Computed values

Q: What does r2SCAN+rVV10 give for Cs2Pt3Se4 (space group Fmmm)?
A: The slope of ω(P) for the highest-energy phonon is 3.0 cm-1/GPa, the mode Grüneisen parameter of the highest-frequency phonon is 0.30, the minimum Grüneisen coefficient of vibrational modes with wavenumbers of at least 50 cm-1 is -0.3 and the K_0 is 24 GPa.

Q: What does DFT (r2SCAN) give for BaAg2GeS4 (space group I-42m)?
A: The slope of ω(P) for the highest-energy phonon is 6.8 cm-1/GPa, the mode Grüneisen parameter of the highest-frequency phonon is 0.85, the minimum Grüneisen coefficient of vibrational modes with wavenumbers of at least 50 cm-1 is -0.3 and the K_0 is 49 GPa.

Q: What does DFT (r2SCAN) give for CsC4O2N2H3S (space group C2/m)?
A: The slope of ω(P) for the highest-energy phonon is 3.1 cm-1/GPa, the mode Grüneisen parameter of the highest-frequency phonon is 0.01 and the K_0 is 10 GPa.

Task: estimate the DFT (r2SCAN) result for In4GeS4 (space group Pa-3).
Answer: slope of ω(P) for the highest-energy phonon 7.1 cm-1/GPa, mode Grüneisen parameter of the highest-frequency phonon 0.71, minimum Grüneisen coefficient of vibrational modes with wavenumbers of at least 50 cm-1 -0.4 and K_0 33 GPa

Q: What does r2SCAN+rVV10 give for PdPS (space group Pbcn)?
A: The slope of ω(P) for the highest-energy phonon is 5.0 cm-1/GPa, the mode Grüneisen parameter of the highest-frequency phonon is 0.54, the minimum Grüneisen coefficient of vibrational modes with wavenumbers of at least 50 cm-1 is -0.6 and the K_0 is 52 GPa.

Q: What does DFT (r2SCAN) give for γ-Nb5Si3?
A: The slope of ω(P) for the highest-energy phonon is 3.7 cm-1/GPa, the mode Grüneisen parameter of the highest-frequency phonon is 1.64, the minimum Grüneisen coefficient of vibrational modes with wavenumbers of at least 50 cm-1 is 0.4 and the K_0 is 195 GPa.

Task: estimate the DFT (r2SCAN) result for Sr7Ir4O19 (space group P-1).
Answer: slope of ω(P) for the highest-energy phonon 6.5 cm-1/GPa, mode Grüneisen parameter of the highest-frequency phonon 0.91, minimum Grüneisen coefficient of vibrational modes with wavenumbers of at least 50 cm-1 0.37 and K_0 107 GPa

Q: What does r2SCAN+U give for low-temperature 4H-SrMnO3?
A: The slope of ω(P) for the highest-energy phonon is 9.3 cm-1/GPa, the mode Grüneisen parameter of the highest-frequency phonon is 1.57, the minimum Grüneisen coefficient of vibrational modes with wavenumbers of at least 50 cm-1 is -2.2 and the K_0 is 138 GPa.
Measurements on SrMnO3 (6-layer polytype, P63/mmc) find a bulk modulus of 143.7 GPa (powder, synchrotron XRD in diamond anvil cell).